Simulation summary

Task: estimate the GFN1-xTB (tight binding) result for Sn3Si2Ge (Imm2).
Answer: volume 27.5 Å3/atom

Q: What does WC give for zinc-blende MgSe (F-43m) (-2.25% biaxial strain in the (110) plane)?
A: The energy difference ΔE with respect to the unstrained lattice is 5.882 meV/atom and the average in-plane normal stress (+ tensile, − compressive) is -1.559 GPa.

Task: estimate the r2SCAN result for CaBeTeO5 (C2/c).
Answer: EFG V_zz (Ca) 7.20 ×10²¹ V/m², asymmetry parameter η of the Ca EFG tensor 0.38, magnitude of the Ca quadrupole coupling constant 7.10 MHz, Ca NQR frequency ν_NQR (highest line) 1.50 MHz, EFG V_zz (Be) 0.094 ×10²¹ V/m² and asymmetry parameter η of the Be EFG tensor 0.13

Q: What does r2SCAN give for LaCo3Cu2 (P6/mmm)?
A: The enthalpy of formation is -0.04 eV per atom.

Q: What does HISS give for a (100)-oriented TiRhPtZn surface (I-4m2) (t_film = 6.0 Å)?
A: The work function Φ is 4.51 eV.

Task: estimate the r2SCAN result for Sr3SeO6 (P21/c).
Answer: EFG V_zz (Se) 0.29 ×10²¹ V/m² and asymmetry parameter η of the Se EFG tensor 0.93

Q: What does PBEsol give for cobalt distannide (I4/mcm)?
A: The volume is 17.7 Å3/atom.
In the lab, it shows a volume of 18.42 Å³/atom (diffraction).

Q: What does vdW-DF3-opt2 give for Y4SnGeSe2 (P2/m)?
A: The near-Fermi-level density of states (DOS, window half-width ≈ 0.2 eV) is 0.262 states/eV per atom.

Q: What does HSE06 give for Zn4BeS5 (I-4m2)?
A: The computed E_g is 3.76 eV.

Q: What does r²SCAN with HSE06 band edges give for a vacant Mg site (VMg) in double perovskite strontium magnesium tungstate (I4/m) (under the most favorable growth conditions for the defect) (remark: further charges may be stable)?
A: The defect formation energy ΔH_D,q (q = +1, E_F = E_V) is 2.74 eV, the defect formation energy ΔH_D,q (q = 0, E_F = E_V) is 4.54 eV and the defect formation energy ΔH_D,q (q = -2, E_F = E_V) is 6.20 eV.

Q: What does r2SCAN give for RhAl6Si2 (P-62m)?
A: The EFG V_zz (Rh) is 7.64 ×10²¹ V/m², the asymmetry parameter η of the Rh EFG tensor is 0.00, the EFG V_zz (Si) is 1.32 ×10²¹ V/m² and the asymmetry parameter η of the Si EFG tensor is 0.00.

Task: estimate the r²SCAN+rVV10 with HSE06 band edges result for Si on Al's site in K3Al2As3 (P21/m).
Answer: (0/+1) level relative to the valence band maximum 1.53 eV, (0/+1) level's depth below the conduction band minimum 0.56 eV, (-1/0) level relative to the valence band maximum 1.67 eV and (-1/0) level's depth below the conduction band minimum 0.42 eV

Task: estimate the r2SCAN result for Ag4Mo2O9 (P-1).
Answer: Ag 4d orbital occupancy per atom 9.6, occupied Ag 4d band centre relative to E_F -2.61 eV, Mo 4d orbital occupancy per atom 3.4, occupied Mo 4d band centre relative to E_F -4.88 eV, O 2p orbital occupancy per atom 4.8 and occupied O 2p band centre relative to E_F -3.48 eV

Q: What does r²SCAN with HSE06 band edges give for a vacant Ag site (VAg) in Ag2B2SeS3 (C2) (under the most favorable growth conditions for the defect)?
A: The defect formation energy with E_F halfway between the VBM and CBM is -0.55 eV.

Task: estimate the PBEsol result for In2PSb (Ima2).
Answer: bulk modulus B 52 GPa

Q: What does PBEsol+DMFT at 600 K with a fixed double counting, paramagnetic give for Ti3NbC4 (Cmmm)?
A: The paramagnetic DMFT band gap is 0.0 eV, the DFT+DMFT mass enhancement factor is 1.07, the electronic specific heat coefficient γ per formula unit from dynamical mean-field theory is 4.8 mJ/(mol K²), the largest equal-time local moment ⟨m_z²⟩^(1/2) from dynamical mean-field theory (DMFT) is 1.64 μB and the largest persistent on-site moment along one axis in the paramagnetic DMFT solution is 0.06 μB.

Q: What does r²SCAN+rVV10 give for RbTlS2 (I4/mcm)?
A: The hull distance is 0.0 meV/atom, the E_coh per atom is 3.13 eV per atom, the density is 5.35 g/cm³ and the E_form (SOC) is -0.791 eV per atom.

Task: estimate the DD-RSH-CAM result for Mg on Lu's site in M'-LuTaO4 (P2/c) (remark: further charges may be stable).
Answer: (-1/0) level relative to the valence band maximum 1.55 eV and (-1/0) level's depth below the conduction band minimum 5.41 eV

Q: What does r²SCAN+U give for heterosite ferric orthophosphate?
A: The rms displacement u_rms of O along [100] at T = 298 K is 0.081 angstrom, the r.m.s. amplitude of vibration of oxygen parallel to the b axis at 298 K is 0.088 angstrom and the √⟨u_c²⟩ of O at 298 K is 0.084 angstrom.

Q: What does LDA give for Au2NiSn (P4/mmm)?
A: The near-Fermi-level density of states (DOS, window half-width ≈ 0.2 eV) is 0.646 states/eV per atom and the average band velocity magnitude at E_F is 5.071 10⁵ m/s.

Task: estimate the r2SCAN result for Nb2Co3Ir3 (P-6m2).
Answer: ω_p 3.06 eV, v_F,rms 3.14 ×10⁵ m/s, resistivity–mean free path product (ρλ) 19.8 ×10⁻¹⁶ Ω m², plasma frequency along the direction where it is lowest 2.81 eV, maximum plasma frequency 3.17 eV and figure of merit ρλ along the optimal transport axis 19.7 ×10⁻¹⁶ Ω m²

Q: What does r²SCAN+rVV10 give for Ga2Te3 (I41md) (at 600 K)?
A: The phonon frequency below which 50% of the heat is carried is 20 cm⁻¹ and the phonon frequency below which 90% of the heat is carried is 102 cm⁻¹.

Q: What does r2SCAN give for MnPd7 (Fm-3m)?
A: The interband imaginary permittivity ε″ at 0.5 eV is 62, the interband imaginary permittivity ε″ at 0.75 eV is 53, the interband imaginary permittivity ε″ at 1 eV is 40, the interband imaginary permittivity ε″ at 1.25 eV is 29, the interband imaginary permittivity ε″ at 1.5 eV is 22 and the interband imaginary permittivity ε″ at 2 eV is 14.

Q: What does r2SCAN give for Tm2Ti2O7 (Fd-3m)?
A: The Fröhlich polaron constant α of conduction electrons is 2.78, the stabilisation energy of the electron polaron is 230 meV and the average longitudinal optical (LO) phonon energy is 80 meV.

Q: What does r2SCAN give for Ba3InSb2O9 (P-3m1)?
A: The magnitude of the Sb quadrupole coupling constant is 13.9 MHz and the Sb NQR frequency ν_NQR (highest line) is 4.16 MHz.

Q: What does r²SCAN+rVV10 give for ZrSnS3 (Pnma)?
A: The mean on-site interatomic force constant (IFC) for Zr is 166 N/m, the mean on-site interatomic force constant (IFC) for Sn is 84 N/m and the mean on-site interatomic force constant (IFC) for S is 117 N/m.

Q: What does r2SCAN give for KNaAmTaO5 (P4/nmm)?
A: The K 3p orbital occupancy per atom is 6.0, the band center ε_3p − E_VBM of occupied K states is -14.58 eV, the Am 6d orbital occupancy per atom is 1.1, the band center ε_6d − E_VBM of occupied Am states is -4.66 eV, the Am 5f orbital occupancy per atom is 6.3 and the band center ε_5f − E_VBM of occupied Am states is -0.55 eV.

Task: estimate the r2SCAN result for SrCe2PN5 (I4/mcm).
Answer: G-modulus 86.7 GPa, modulus of elasticity in tension 220 GPa, lateral contraction ratio ν 0.27, density 6.47 g/cm³, bulk modulus (K) 157 GPa and universal anisotropy index A^U 0.26

Q: What does r2SCAN give for cupric selenate (P-1) (T = 300 K)?
A: The median speed of heat-carrying phonons is 2.4 km s⁻¹.

Task: estimate the r²SCAN with HSE06 band edges result for Li incorporated on the Mg sublattice (LiMg) in B1 magnesium monosulfide (remark: further charges may be stable).
Answer: (-1/0) level relative to the valence band maximum 0.53 eV and (-1/0) level's depth below the conduction band minimum 3.28 eV

Task: estimate the r2SCAN result for Y3AlGe3 (Cmcm).
Answer: C44 39.0 GPa, C55 69.7 GPa and C66 62.2 GPa

Q: What does r²SCAN+U give for YCu3O2(SeO3)2Cl (Pmmn)?
A: The minimum Se–O interatomic distance is 1.70 angstrom, the minimum Cu–O interatomic distance is 1.90 angstrom, the minimum Y–O interatomic distance is 2.29 angstrom and the minimum Cu–Cl interatomic distance is 3.01 angstrom.